formula; symmetry; case; functional; remark; result; observed
c-BP; -; at 20 gigapascals; DFT (PBEsol); -; "unit-cell parameter a 4.372 Å; crystal density 3.320 g/cm³; average nearest-neighbour interatomic distance 1.893 Å; shortest P nearest-neighbour distance 1.893 Å; largest P–ligand distance in the first coordination shell 1.893 Å; change in cell volume -9.359 %"; "BP (F-43m) at ambient pressure: a = 4.538 Å; BP (zincblende, F-43m) at ambient pressure: density = 2.9693 g/cm³"
LiNbO3-type LiTaO₃; -; neutral vacant lithium site, calculated in a cell of 40 atoms; DFT (PBE); -; "calculated maximum bandgap in the neighbourhood of the Fermi energy 3.516 eV; calculated ε(lowest unoccupied) − ε(highest occupied) 0.000 eV"; undoped LiTaO3 (R3c): band gap = 4.7 eV
ThTi2O6; C2/m; -; HSE06 hybrid DFT; without LO-TO splitting; ω_max(Γ) 778 cm⁻¹; highest zone-centre phonon = 765 cm⁻¹ (brannerite (monoclinic), ceramic, Raman spectroscopy)
LuYBi₂O₆; No. 146; -; r2SCAN meta-GGA; -; "crystal density 8.29 g/cm³; cohesive energy per atom 5.54 eV/atom"; -
ZrPtS₂Se₂; -; two-dimensional crystal, uniaxial Δa/a_0 = +3%, with a the shortest lattice vector; MS2; -; electron effective mass 0.42 m0; -
BeZn₂S₂Se; No. 156; (0001) in-plane biaxial strain of +3%; DFT (PBEsol); -; min. optical phonon freq. at Γ (imag. as negative) 54.05 cm⁻¹; -
Bi₂CoFeO₆; No. 107; double counting: following, kelvin: 600; PBEsol+DMFT at 600 K, paramagnetic; -; "DMFT bandgap E_g in the PM phase 2.1 eV; maximum persistent local moment μ_loc (one Cartesian component, paramagnetic DMFT) 4.7 μ_B; largest DMFT instantaneous local moment m_inst along the spin quantisation axis 4.70 μ_B"; -
CaScSiH; No. 187; -; DFT (PBEsol); -; cell volume per atom 18.5 Å³ per atom; -
Na2B3C3; P-62m; -; PBEsol with the coupling to phonons; -; Sommerfeld coefficient 8.97 mJ/(mol K²); -
rutile SnO₂; -; (001) in-plane biaxial strain of -2%; PBEsol+D3; -; min. optical phonon freq. at Γ (imag. as negative) -52.13 cm⁻¹; -
Th2PaGe2; P4/mbm; -; r2SCAN meta-GGA; -; "crystal density 10.97 g/cm³; energy relative to the most stable decomposition products 111 meV/atom; cohesive energy per atom 5.82 eV/atom; N(E_F) 0.92 per eV per atom"; -
LaRuGeSi; Cmcm; -; PBEsol, quasi-harmonic to first order; -; "α_L (directional mean, 300 K, PBEsol) 8.8 ppm/K; average linear thermal expansion coefficient from 300 to 1000 K calculated with PBEsol 9.3 ppm/K; GGA-PBEsol mean Grüneisen coefficient at 300 K 1.48"; -
AuCu3-type ScGa₃; -; (111) in-plane biaxial strain of -0.75%; PET-OMAD-S (machine-learned potential); -; min. optical phonon freq. at Γ (imag. as negative) 122.5 cm⁻¹; -
Cs₂NaBiCl₆; No. 164; -; r2SCAN+rVV10; -; cell volume per atom 31.1 Å³ per atom; Cs2NaBiCl6 (Fm-3m): volume = 31.87 Å³/atom (298 K, diffraction)
Ti₂O₃; No. 71; -; DFT (PBEsol); -; magnetic moment 0.00 μB per atom; -
Hf3S5Se; R3; sheet, 1 layer; PBE+D3(BJ); -; cleavage energy E_cl 0.40 J m-2; -
rock-salt BaSe; Fm-3m; +1.5% biaxial strain in the (001) plane; MS2; -; cell volume per atom 37.3 Å³ per atom; unstrained BaSe (Fm-3m): volume = 35.94 Å³/atom (diffraction)
Mg₃Sn; No. 139; wavelength: 250, thickness: 10; DFT (PBE); -; "minimum plasma frequency over polarization directions 6.06 eV; lowest plasmon energy 11.87 eV; CIELAB lightness 92; spectral width of the hyperbolic region 0.00 eV"; -
W₂Re₂Os₂BeB₂; No. 60; -; r2SCAN meta-GGA; -; magnetic moment 0.00 μB per atom; -
ordered Y₃BiSe₂.₅S₃.₅; No. 6; -; r2SCAN+D4; -; cell volume per atom 28.1 Å³ per atom; -
HgSc₂S₄; No. 227; -; HSE06 hybrid DFT; -; calculated bandgap energy 1.13 eV; -
TaMoCAs; No. 156; -; DFT (PBEsol); -; cell volume per atom 13.3 Å³ per atom; -
Nowotny–Juza LiMgAs; -; -; PBEsol+D3; -; hole eff. mass (directional harmonic avg.) 0.281 m0; -
ReAlSi; No. 5; -; r2SCAN+rVV10, averaged at 300 K; -; direction-averaged hole mass 0.30 m0; -
rock salt ScS; No. 225; -; isotropic Eliashberg theory in PBEsol; -; superconducting transition temperature from isotropic Eliashberg theory 6.0 K; superconducting temperature = 4.8 K (by specific heat, on a polycrystal)
Ta₂Co₂NiGe; No. 63; element: Ni; r2SCAN meta-GGA; -; average Ni 2p3/2 screening shift -0.28 eV; -
HgIF; Pmmn; -; r2SCAN+D4; -; calculated bandgap energy 0.99 eV; -
Pt2In3; P-3m1; -; r2SCAN meta-GGA; -; cell volume per atom 20.1 Å³ per atom; -
CdI₂; -; two-dimensional crystal; DFT (PBEsol); -; electron effective mass 0.45 m0; -
WVC2; P-6m2; -; r2SCAN meta-GGA; -; "min. optical phonon freq. at Γ (imag. as negative) 190.0 cm⁻¹; phonon-limited basal-plane resistivity at 300 K 52.52 μΩ cm; phonon-limited resistivity along the c axis at 300 K 160.8 μΩ cm; λ_e-ph 1.084; conduction-electron mean free path at 300 K 2.056 nm"; -
LaTcN2; P4/mmm; -; r2SCAN+rVV10; -; "crystal density 7.91 g/cm³; energy relative to the most stable decomposition products -63 meV/atom; cohesive energy per atom 6.23 eV/atom; N(E_F) 0.33 per eV per atom"; -
SiGe; R-3m; +1.5% biaxial strain in the (0001) plane, other dimensions held; MACE-MPA-0 (machine-learned potential); -; "strain energy 5.752 meV/atom; average of the two in-plane principal stresses (tension taken as positive) 2.732 GPa"; -